We ran r2SCAN+rVV10 on K2O(111) [Fm-3m] on a NaCl(100) [Fm-3m] substrate and found that its interfacial work of separation is 0.265 J/m², its smallest cross-interface atomic separation is 2.34 Å and its interfacial dipole shift is -1.11 eV.
We ran r2SCAN+U+rVV10 on Hg3VS2F6 (C2/m, monoclinic) and found that its energy above the convex hull is 0.0 meV atom⁻¹, its ρ_calc is 6.72 g/cm3 and its ΔH_f (incl. SOC) is -1.849 eV/atom.
When Y3PdPtAgIn3 (P-6, hexagonal) is calculated with r²SCAN, the reflectivity at 450 nm is 47 %, the reflectivity at 550 nm is 53 %, the reflectivity at 633 nm is 55 % and the reflectivity at 650 nm is 55 %.
We ran r2SCAN+U on InCr(BO3)2 (R-3, rhombohedral) (at 300 K) and found that its phonon frequency at 50% of cumulative κ_lat (grain size 100 nm) is 118 1/cm and its phonon frequency at 90% of cumulative κ_lat (grain size 100 nm) is 285 1/cm.
We ran r2SCAN shifted to the HSE06 gap on Rb3Tb2YO6 (C2/m, monoclinic) and found that its long-wavelength limit of the optical refractive index n_∞ is 1.83, its ε_∞ is 3.35, its refractive index n (λ = 589 nm) is 1.86, its double refraction at long wavelengths is 0.063, its birefringence at a wavelength of 589 nm is 0.067 and its V_d is 41.
When Mg5RuZn6 (Cmmm, orthorhombic) is calculated with r²SCAN, the mean Mg Bader volume is 6.1 Å3, the mean Ru Bader volume is 21.6 Å3 and the mean Zn Bader volume is 23.6 Å3.
We ran r2SCAN shifted to the HSE06 gap on ZrAuAl (F-43m, cubic) and found that its linear absorption coefficient (direct transitions, 589 nm) is 41 per μm and its ideal solar cell efficiency η (thickness L = 0.5 μm, direct absorption) is 27.7 %.
As measured, VN (Fm-3m) has a work function of 3.56 eV. We ran r²SCAN on the (311) surface plane of rock-salt VN (Fm-3m, cubic) (top layer a half layer of V, then N) and found that its electron work function is 3.5 eV.
We ran r2SCAN+rVV10 on C15H13Cl2N3O5Pt (P-1) and found that its mean Bader effective charge Q_B of N is -1.24 e, its mean Bader effective charge Q_B of H is 0.20 e, its mean Bader effective charge Q_B of Pt is 0.81 e, its mean Bader effective charge Q_B of C is 0.20 e, its mean Bader effective charge Q_B of O is -1.09 e and its mean Bader effective charge Q_B of Cl is 1.37 e.
We ran HSE06 on Cu3TeSe3Br (R3m, rhombohedral) and found that its calculated band gap E_g is 1.3 eV.
We ran r²SCAN on CrMnAl24 (C2/m, monoclinic) and found that its V/N is 16 Å³ per atom.
When Mg3IrH5 (C2, monoclinic) is calculated with r²SCAN, the energy above the convex hull is 16 meV atom⁻¹, the cohesive energy is 3.03 eV/atom, the ρ_calc is 4.57 g/cm3 and the ΔH_f (incl. SOC) is -0.368 eV/atom.
When CeSmN2 (R-3m, rhombohedral) is calculated with r²SCAN, the unscreened Drude plasma frequency ħω_p is 2.35 eV, the minimum unscreened plasma energy over polarizations is 1.98 eV, the lowest plasmon energy is 12.80 eV, the solar absorptivity of the opaque material is 66 %, the light transmittance τ_v of a 10 nm layer is 57 % and the spectral width of the indefinite-permittivity range is 0.00 eV.
When K3ScSi2O7 (P63/mmc, hexagonal) is calculated with r²SCAN, the ε_∞ is 2.76, the ionic part of the relative permittivity is 5.76, the refractive index (RI) is 1.66, the Δn is 0.021, the R (below E_g) is 0.062 and the electronic part of the polarisability (α_el) is 16.5 Å³ per formula unit.
When Sc3SiSe2 (C2/c, monoclinic) is calculated with linear response in r2SCAN, the electron-phonon coupling constant λ is 0.21.
We ran r²SCAN on ScTiSn (P4/nmm, tetragonal) and found that its normalized volume derivative of the magnetic moment, (V/M)(dM/dV) is 0.82 and its bulk modulus of elasticity is 86.8 GPa.
When TiPtS2Se2 (P-3m1, trigonal) (on the lattice of TiSnS2Se2) is calculated with r2SCAN+rVV10, the elastic tensor component C33 is 7.54 GPa, the elastic tensor component C44 is 5.89 GPa and the Poisson's ratio (Hill) is 0.184.
We ran r2SCAN with HSE06 band edges on a Sn-on-S antisite defect in La2SnS5 (Pbam, orthorhombic) (site 4g at 0.19 0.07 0, in the growth that favours it most) (remark: further charges may be stable) and found that its ΔH_f (E_F = E_VBM + E_g/2) is 1.39 eV.
When MgPtAgIn (F-43m, cubic) is calculated with rSCAN, the V/N is 18 Å³ per atom.
When KZn2(BO3)Br2 (R32, rhombohedral) is calculated with r²SCAN (remark: without LO-TO splitting), the highest phonon wavenumber at q = 0 (without LO–TO splitting) is 1263 1/cm.
When AuSn2Sb3 (Cc, monoclinic) is calculated with HSE06, the DOS near E_F (about ±0.4 eV) is 0.105 states/eV per atom.
When Hf substituting for Ca in CaGe2O5 (P-1) (1 in 4) is calculated with vdW-DF-C09 (remark: doubtful: it includes the strain energy of another functional's geometry), the substitution energy E_sub is 1.0 eV.
We ran r2SCAN+rVV10 with HSE06 band edges on I41/a CaWO4(112) on R-3m BaGeF6(10-10), fit 2 and found that its hole barrier from CaWO4 into BaGeF6 is 2.46 eV and its electron barrier from BaGeF6 into CaWO4 is -0.511 eV.
When Au2GeS3 (Cmc21, orthorhombic) is calculated with r2SCAN+rVV10, the hole DOS effective mass is 0.69 m_e, the N_V (300 K) is 1.4e+19 per cm³ and the ΔE(VB1–VB2) is 0.70 eV.
We ran r2SCAN+U+rVV10 on FeH10C8O12 (P-1, triclinic) and found that its mean Bader effective charge Q_B of Fe is 1.59 e, its mean Bader effective charge Q_B of H is 0.65 e, its mean Bader effective charge Q_B of C is 0.88 e and its mean Bader effective charge Q_B of O is -1.26 e.
When Sc3AlC3 (Pmma, orthorhombic) is calculated with r²SCAN, the ε_1 at 633 nm is 0.27 and the optical dielectric constant (imaginary part, 633 nm) is 12.
When electrons in Sr3Al2MoO9 (P-3m1) is calculated with r2SCAN + SOC, the thermoelectric power at 600 K and a carrier density of 1e+18 cm⁻³ is -787 μV K⁻¹, the thermoelectric power at 600 K and a carrier density of 1e+19 cm⁻³ is -588 μV K⁻¹, the thermoelectric power at 600 K and a carrier density of 1e+20 cm⁻³ is -391 μV K⁻¹ and the thermoelectric power at 600 K and a carrier density of 1e+21 cm⁻³ is -199 μV K⁻¹.
When RuPt2Al4 (R-3m, rhombohedral) is calculated with HSE06, the lowest optical phonon frequency at Γ (imaginary shown as negative) is 98.79 1/cm.
In the lab, Si (P63/mmc) shows a band gap of 1.2 eV (4-layer polytype, optical transmission). When hexagonal diamond Si (P63/mmc) is calculated with B3LYP, the calculated band gap E_g is 1.7 eV.
When BiVO4 (C2/c) is measured, the bulk modulus is 150 GPa. We ran revTPSS, Reuss's bound, as under hydrostatic pressure on tetragonal zircon BiVO4 (I41/amd) and found that its bulk modulus is 113 GPa.
When K2HgTiSe4 (I-42m, tetragonal) is calculated with HSE06, the calculated smallest valence-to-conduction band gap at the same k-point is 2.833 eV, the Voigt–Reuss–Hill shear modulus is 12.57 GPa, the Young's modulus (Voigt–Reuss–Hill average) is 31.91 GPa, the elastic tensor component C11 is 38.60 GPa, the elastic tensor component C12 is 13.71 GPa and the elastic tensor component C13 is 10.37 GPa.
We ran r²SCAN on the (110) surface plane of Ta2P (Pnnm, orthorhombic) (top layer Ta, then Ta) and found that its electron work function is 4.0 eV.